DFT results

rock-salt ZrN (Fm-3m) by r²SCAN+rVV10, from the optical spectrum => plasma energy of the free electrons 8.95 eV [measured: ZrN (Fm-3m): plasma energy = 7.66 eV (film, 295 K, Drude-Lorentz fit to published optical spectra)]
ZnCr2SnO6 (R3) by r²SCAN+U => Curie temperature 34 K, mean field temperature 51 K, Curie Weiss temperature 51 K, magnon bandwidth 20 meV, spin wave stiffness 17 meV Å², exchange stiffness 0.39 pJ/m
AgAlSeS (Cc), Ag vacancy, in the growth that favours it most by r²SCAN with HSE06 band edges (remark: further charges may be stable) => formation energy with Fermi level at valence band top (charge 0) 0.92 eV, formation energy with Fermi level at valence band top (charge -1) 1.36 eV
NaLi3TiS4 (P-43m) by DFT (PBEsol) => lowest optical phonon at the zone centre (negative if imaginary) 100.2 cm⁻¹, mean electronic relative permittivity 3.647, mean lattice thermal conductivity at 300 K 3.172 W/(m K), mean lattice thermal conductivity at 300 K with a single isotope of each element 3.180 W/(m K), long-wavelength refractive index (mean over directions) 1.910, birefringence (extraordinary less ordinary index) 0.000
Li3CrV2Se6 (C2/m) by DFT (r2SCAN) => mean Bader charge (Li) 0.90 e, mean Bader charge (Cr) 1.27 e, mean Bader charge (V) 1.40 e, mean Bader charge (Se) -1.13 e
YNiAl3 (Pnma) by DFT (r2SCAN) => resistivity times mean free path along worst axis 46.1 ×10⁻¹⁶ Ω m²
CuV3O8 (C2/m) by r²SCAN+rVV10 => largest atomic moment 0.70 μB, magnetisation 0.00 T, lead of parallel spins over the best other order -106 meV per magnetic atom
BaLa2In2Se7 (Pbam) by vdW-DF3-opt2 => volume 27 Å³/atom
Cd4S2SeTe (P3m1) by DFT-LDA => bulk modulus 56 GPa
rutile-type SnO2(101)/Ir(001) interface by r²SCAN+rVV10 (remark: this method failed a lab check: a work of adhesion's change between two substrates) => work of separation 2.90 J/m², work of adhesion (at most twice the metal's surface energy) 2.90 J/m², contact angle 101 degrees
XA-type Fe2CoSi by DFT (r2SCAN) => density 7.67 g/cm³, energy above competing phases 13 meV/atom, cohesive energy 4.99 eV/atom, states at Fermi level 0.55 per eV per atom
Zr5AgBi3 (P63/mcm) by DFT (r2SCAN) => states at the Fermi level per eV per atom of its element (Zr 4d) 0.68, states at the Fermi level per eV per atom of its element (Ag 4d) 0.066, states at the Fermi level per eV per atom of its element (Bi 6s) 0.011, states at the Fermi level per eV per atom of its element (Bi 6p) 0.078
AgS2 (Pa-3) by r²SCAN+rVV10 => magnetic moment 0.0 μB/atom
Zr5Sn2C3 (R-3m) by DFT (r2SCAN) => colour CIELAB (L*) 76, colour CIELAB (a*) -2, colour CIELAB (b*) 4, colour CIELAB (C*) 4
scandium(III) selenide (C2/m) by DFT (r2SCAN) => formation energy -2.0 eV/atom
Nb2PtPd (I4/mmm) by DFT (PBEsol) => elastic constant C13 171.0 GPa, elastic constant C33 390.5 GPa, elastic constant C44 146.5 GPa, Drude plasma energy (mean over directions) 6.640 eV, Drude plasma energy (in the basal plane) 6.733 eV, Drude plasma energy (along c) 6.451 eV